DFT results

When titanium tungsten vanadium carbide (Ti4WV3C4) (space group R3m) is calculated with r²SCAN+SOC, the volume per atom is 12.1 Å³ per atom.
When Na2MgCl4 (space group Pbam) is calculated with DFT (r2SCAN), the formation energy relative to the convex hull is 8 meV atom⁻¹, the atomisation energy per atom is 3.42 eV per atom and the mass per unit volume is 2.27 g/cm3.
When RhIr2 intermetallic (space group P4/mmm) is calculated with DFT (r2SCAN), the CIE L* is 91, the a* (CIELAB colour) is 0.00, the CIE b* is 0.00 and the CIELAB chroma C* is 1.
We ran DFT (r2SCAN) on stannite-type Cu2HgGeS4 (uniaxial [110] strain of -2.25%) and found that its calculated direct band gap is 0.360 eV. Experiment gives unstrained Cu2HgGeS4 (high-temperature orthorhombic, Pmn21) a band gap of 1.6 eV.
When ordered Na0.5Li0.5C6 (space group P-6m2) is calculated with DFT (r2SCAN), the volume per atom is 9.3 Å³ per atom.
We ran r²SCAN with HSE06 band edges on substitutional Sb on the Si site (Sb_Si) in hexagonal WSi2 (under the most favorable growth conditions for the defect) (remark: further charges may be stable) and found that its E_f(q = +1, EF = E_VBM) is 3.12 eV and its E_f(q = 0, EF = E_VBM) is 3.56 eV.
We ran r²SCAN+rVV10 shifted to the HSE06 gap on C6H7BrClN (space group P-1) and found that its threshold energy for direct absorption of 1 per micrometer is 4.93 eV, its calculated absorption onset relative to the band gap is 0.18 eV, its threshold energy for direct absorption of 10 per micrometer is 4.99 eV, its α_dir(589 nm) is 0.00 per μm and its ideal solar cell efficiency for a 0.5 μm thick absorber with direct absorption only is 0.0 %.
When barringerite (Fe2P) is calculated with r²SCAN, Reuss's bound at 300 K, the B0 is 205 GPa. Experimentally, Fe2P (P-62m) has a bulk modulus of 165 GPa (powder).
When Ag4AsSe4Cl (space group I-4) is calculated with DFT (r2SCAN), the E_form is -0.23 eV per atom.
We ran DFT (r2SCAN) on TiCo3Ga2 intermetallic (space group P4/mmm) and found that its bare plasma frequency ωpl is 3.69 eV, its root-mean-square Fermi velocity is 4.76 ×10⁵ m/s, its figure of merit ρ0λ is 17.8 ×10⁻¹⁶ Ω m², its ħω_p,min is 1.18 eV, its maximum plasma frequency is 4.45 eV and its product of bulk resistivity and mean free path (ρ0λ) along the optimal axis is 12.4 ×10⁻¹⁶ Ω m².
When Sr4AsI5 (space group C2/m) is calculated with r²SCAN+rVV10, the electron effective mass m* is 0.53 m_e.
When HfInBiSe (space group P-3m1) is calculated with r²SCAN+rVV10, the E_form is -0.45 eV per atom.
We ran r²SCAN+rVV10 on rubidium iron plutonium sulfide (RbFePuS3) (space group P2_1/m) and found that its Vzz(Rb) is -2.99 ×10²¹ V/m², its Rb-site field-gradient asymmetry parameter is 0.43, its absolute value of the nuclear quadrupole coupling constant of rubidium is 9.65 MHz, its max. NQR freq. (Rb) is 4.97 MHz, its Vzz(Fe) is -6.64 ×10²¹ V/m² and its Fe-site field-gradient asymmetry parameter is 0.52.
When MgS (space group R3m) is calculated with DFT (r2SCAN), the basal-plane hole effective mass is 3.5 m_e and the hole effective mass along c is 1.0 m_e.
We ran DFT-PBEsol on the (11-20) facet of lead sulfide (PbS) (space group P6_3/mmc) (12.2 Å slab) and found that its mean nearest-neighbour (NN) spacing is 2.785 Å, its slab thickness between the outermost nuclei is 10.06 Å and its separation of the closest pair of atoms is 2.753 Å.
When Tl6SI4 (space group P4/mnc) is calculated with DFT (LDA), the E_form is -0.49 eV per atom. When Tl6SI4 (P4/mnc) is measured, the formation enthalpy is -595 kJ/mol (at 298 K, by electromotive force measurements).
We ran DFT (r2SCAN) on Sc8As3PSe3 (space group R-3m) and found that its E_form is -1.61 eV per atom.
When rock-salt ScSe (biaxially strained by -2% in the (001) plane) is calculated with hybrid DFT (HSE06) (remark: without LO-TO splitting), the highest Γ-point phonon frequency is 280 1/cm.
We ran r²SCAN+rVV10 on melt-quenched amorphous In-Sn-Zn-Si-O (cation ratio In:Sn:Zn:Si = 65:15:14:6) (remark: a learned potential made the glass) and found that its mass density ρm is 6.437 g/cm3, its Young's modulus is 107.111 GPa, its average coordination number of the cations is 5.433, its mean bond length is 2.104 Å and its formation energy relative to the pure elements is -1.831 eV per atom.
We ran DFT (r2SCAN) on Sc2B3C (space group Pmm2) and found that its C_abs/V of a small sphere in water (400–700 nm) is 14 μm²/μm³ and its C_abs/V of a small sphere in water (700–1350 nm) is 12 μm²/μm³.
When P2-NaCoO2 (space group P63/mmc) is calculated with r²SCAN+U, the calculated band gap Eg is 2.71 eV.
When crystalline NbTaC2 in contact with a-Al2O3, with 7 interfacial O atoms per nm² is calculated with DFT (r2SCAN) (remark: a learned potential made the glass; this method failed its lab check), the effective gate work function φm,eff is 4.602 eV.
When substitutional Mo on the Mn site (Mo_Mn) (next to 1 Fe, 1 Mn, 8 Ni and 2 Pt) in Mn2Fe3Pt3Ni8 intermetallic (space group Pm) (1-in-4 replacement) is calculated with SOGGA, the mean density of states in a window of roughly ±0.4 eV centred on EF is 0.985 states/eV per atom, the near-EF spin polarization is -24.71 %, the net spin magnetisation per cell is 35.62 μ_B and the highest spin moment of any atom is 3.331 μ_B.
We ran PET-MAD-S 1.6 (machine-learned potential) on wurtzite BeS (biaxially strained by -1% in the (0001) plane) and found that its volume per atom is 14.2 Å³ per atom.